When Ca<sub>2</sub>Ir<sub>3</sub>In<sub>9</sub> (Cmcm, orthorhombic) is calculated with r²SCAN, the formation energy relative to the convex hull is 6 meV per atom, the E<sub>coh</sub> is 3.80 eV atom⁻¹, the DOS at E<sub>F</sub> is 0.39 per eV per atom, the Sommerfeld parameter γ from the bare DOS at E<sub>F</sub> is 13.0 mJ/(mol K²), the mass per unit volume is 9.38 g cm⁻³ and the ΔE<sub>f</sub> with SOC is -0.430 eV atom⁻¹.
We ran PBEsol+DMFT on HfZrNbSe<sub>6</sub> (R3, rhombohedral) and found that its electronic heat capacity coefficient is 13.347 mJ/(mol K²).
In the lab, V2O5 (Pmmn) shows a volume of 12.80 Å³/atom (292 K, diffraction), a density of 3.35 g/cm³ (298 K), a bulk modulus of 50 GPa and a heat capacity of 127.7 J/(mol K) (298 K). We ran r²SCAN on B-V2O5 (C2/c) and found that its mean atomic volume V<sub>at</sub> (T = 300 K) is 10.31 Å3/atom, its density at 300 K is 4.18 g cm⁻³, its static-lattice bulk modulus is 123 GPa, its incompressibility at 0 K is 119 GPa, its incompressibility at 300 K is 115 GPa and its constant-pressure heat capacity at 300 K is 124.6 J/(mol K).
We ran r²SCAN on ScTi<sub>5</sub>Co<sub>6</sub> (Immm, orthorhombic) and found that its formation energy relative to the convex hull is 12 meV per atom, its E<sub>coh</sub> is 5.04 eV atom⁻¹, its DOS at E<sub>F</sub> is 0.50 per eV per atom, its Sommerfeld parameter γ from the bare DOS at E<sub>F</sub> is 14.3 mJ/(mol K²) and its mass per unit volume is 6.44 g cm⁻³.
When Ta<sub>4</sub>W<sub>3</sub> (R-3m, rhombohedral) is calculated with r²SCAN, the formation energy relative to the convex hull is 35 meV per atom, the E<sub>coh</sub> is 8.02 eV atom⁻¹, the DOS at E<sub>F</sub> is 0.83 per eV per atom, the Sommerfeld parameter γ from the bare DOS at E<sub>F</sub> is 13.65 mJ/(mol K²), the mass per unit volume is 17.88 g cm⁻³ and the ΔE<sub>f</sub> with SOC is -0.055 eV atom⁻¹.
We ran r2SCAN+rVV10 on amorphous Si67B19Al8Ca6 oxide (remark: a learned potential made the glass) and found that its S<sub>vib</sub>(300 K) is 1.72 k_B per atom and its vibrational zero-point energy is 106 meV per atom.
When Fe3GaAl2 (P4/mmm) (-2.4% biaxial strain in the (001) plane) is calculated with PBEsol+DMFT, the electronic heat capacity coefficient is 34.992 mJ/(mol K²).
When V2Pd9In (P4/mmm) is calculated with r²SCAN, the formation energy relative to the convex hull is 2 meV per atom, the E<sub>coh</sub> is 4.41 eV atom⁻¹, the DOS at E<sub>F</sub> is 0.53 per eV per atom, the Sommerfeld parameter γ from the bare DOS at E<sub>F</sub> is 14.9 mJ/(mol K²) and the mass per unit volume is 10.82 g cm⁻³.
When AsSe<sub>5</sub> (Cm, monoclinic) is calculated with r2SCAN+rVV10, the formation energy relative to the convex hull is 87 meV per atom, the E<sub>coh</sub> is 2.73 eV atom⁻¹, the DOS at E<sub>F</sub> is 0.23 per eV per atom, the Sommerfeld parameter γ from the bare DOS at E<sub>F</sub> is 3.24 mJ/(mol K²) and the mass per unit volume is 5.30 g cm⁻³.
When Mg<sub>4</sub>MnTe<sub>4</sub>S (I-4, tetragonal) is calculated with r2SCAN+rVV10, the constant-volume heat capacity (Cv, 50 K) is 86 J/(mol K), the constant-volume heat capacity (Cv, 100 K) is 155 J/(mol K), the constant-volume heat capacity (Cv, 200 K) is 215 J/(mol K), the constant-volume heat capacity (Cv, 298 K) is 232 J/(mol K), the constant-volume heat capacity (Cv, 600 K) is 245 J/(mol K) and the constant-volume heat capacity (Cv, 1000 K) is 248 J/(mol K).
We ran r2SCAN+rVV10 on Se-Sb glass (38 at.% Sb, balance Se) (remark: a learned potential made the glass) and found that its S<sub>vib</sub>(300 K) is 5.40 k_B per atom and its vibrational zero-point energy is 21.6 meV per atom.
We ran r²SCAN on Y<sub>3</sub>Mg<sub>3</sub>PtCuAl (P-6, hexagonal) and found that its formation energy relative to the convex hull is 10 meV per atom, its E<sub>coh</sub> is 3.94 eV atom⁻¹, its DOS at E<sub>F</sub> is 0.73 per eV per atom, its Sommerfeld parameter γ from the bare DOS at E<sub>F</sub> is 15.48 mJ/(mol K²), its mass per unit volume is 5.19 g cm⁻³ and its ΔE<sub>f</sub> with SOC is -0.527 eV atom⁻¹.
When SrY<sub>5</sub>Ag<sub>6</sub> (Cmmm, orthorhombic) is calculated with r²SCAN, the formation energy relative to the convex hull is 29 meV per atom, the E<sub>coh</sub> is 3.59 eV atom⁻¹, the DOS at E<sub>F</sub> is 0.61 per eV per atom, the Sommerfeld parameter γ from the bare DOS at E<sub>F</sub> is 17.3 mJ/(mol K²) and the mass per unit volume is 6.64 g cm⁻³.
When Co<sub>2</sub>FeSi (P4/mmm, tetragonal) is calculated with r²SCAN, the formation energy relative to the convex hull is 50 meV per atom, the E<sub>coh</sub> is 5.06 eV atom⁻¹, the DOS at E<sub>F</sub> is 0.25 per eV per atom, the Sommerfeld parameter γ from the bare DOS at E<sub>F</sub> is 2.36 mJ/(mol K²) and the mass per unit volume is 7.62 g cm⁻³.
When BaAuZn<sub>2</sub>Sn (I4mm, tetragonal) is calculated with r²SCAN, the formation energy relative to the convex hull is 29 meV per atom, the E<sub>coh</sub> is 2.84 eV atom⁻¹, the DOS at E<sub>F</sub> is 0.36 per eV per atom, the Sommerfeld parameter γ from the bare DOS at E<sub>F</sub> is 4.30 mJ/(mol K²), the mass per unit volume is 8.04 g cm⁻³ and the ΔE<sub>f</sub> with SOC is -0.507 eV atom⁻¹.
When CdSnBiSb (I2<sub>1</sub>2<sub>1</sub>2<sub>1</sub>, orthorhombic) is calculated with r²SCAN, the wavenumber of the lowest-lying optical phonon at the Brillouin zone centre (negative if imaginary) is 24.87 cm-1, the average linear CTE at 300 K is 4.359 ×10⁻⁶ K⁻¹, the thermodynamic Grüneisen parameter γ<sub>th</sub> at 300 K is 0.464, the C<sub>p</sub> at 300 K is 97.48 J/(mol K) and the entropy at 298.15 K is 191.80 J/(mol K).